Computed values

Task: estimate the r²SCAN+rVV10 result for BiAlO3 (space group R-3) (at 600 K).
Answer: median speed (heat carriers along the best direction) 2.2 km/s and median lifetime (heat carriers along the best direction) 11 ps

Task: estimate the r²SCAN shifted to the HSE06 gap result for Al2SnO5 (space group Cmcm).
Answer: refractive index at 589 nm (along a) 1.75, refractive index at 589 nm (along b) 1.76 and refractive index at 589 nm (along c) 1.82

Task: estimate the DFT (r2SCAN) result for beta-RbCuC2.
Answer: field gradient Vzz (Rb) 9.47 ×10²¹ V/m², field gradient's asymmetry (Rb) 0.00, quadrupole coupling size (Rb) 30.6 MHz, highest NQR line (Rb) 15.3 MHz, field gradient Vzz (Cu) -18.7 ×10²¹ V/m² and field gradient's asymmetry (Cu) 0.00

Q: What does DFT (r2SCAN) give for La4AgN (space group Pmmn)?
A: The unscreened plasma energy of free electrons is 2.41 eV, the least unscreened plasma energy over polarisations is 2.18 eV, the lowest plasmon is 10.26 eV, the plasmonic quality −ε1/ε2 at 633 nm is 0.30, the sunlight absorbed by an opaque piece is 44 % and the daylight through a 10 nm film is 37 %.

Task: estimate the r²SCAN+rVV10 result for Sn2(PO4)F (space group P2_1/c).
Answer: calculated least direct gap 3.57 eV

Q: What does DFT (r2SCAN) give for ordered SnS1.5Te0.5 (space group C2/m)?
A: The calculated band gap is 0.69 eV.

Task: estimate the DFT (LDA) result for AgSn2InTe4 (space group Imma) (Imma order with 62% unlike pairs) (remark: doubtful: it includes the strain energy of another functional's geometry).
Answer: energy relative to the P2/m order 31.97 meV/atom

Q: What does DFT (r2SCAN) give for ZrCoPt2 (space group P4/mmm)?
A: The bulk modulus is 208 GPa.

Measurements on FeGa3 (P42/mnm) find a Debye temperature of 382 K (single crystal, calorimetric, T^3 term of heat capacity below 3 K).
Q: What does rVV10 give for FeGa3 (space group P4_2/mnm)?
A: The longitudinal speed of sound is 5.17 km/s, the transverse speed of sound is 3.04 km/s and the Debye temperature is 391 K.

Task: estimate the r²SCAN+rVV10 result for Ba3SrTe4 (space group Cmmm).
Answer: elastic constant (C11) 58.1 GPa, elastic constant (C12) 9.4 GPa, elastic constant (C13) 32.7 GPa, elastic constant (C22) 81.4 GPa, elastic constant (C23) 9.4 GPa and elastic constant (C33) 57.8 GPa

Task: estimate the DFT (r2SCAN) result for BeSi3O (space group P1).
Answer: density 2.40 g/cm³, cohesive energy 5.02 eV/atom and states at Fermi level 0.066 per eV per atom

Task: estimate the DFT (r2SCAN) result for La3AsO7 (space group Cmcm).
Answer: electrons per atom (filled shells, As 4p) 1.2, band centre from the valence band top (filled shells, As 4p) -4.64 eV, electrons per atom (filled shells, O 2p) 4.8 and band centre from the valence band top (filled shells, O 2p) -1.78 eV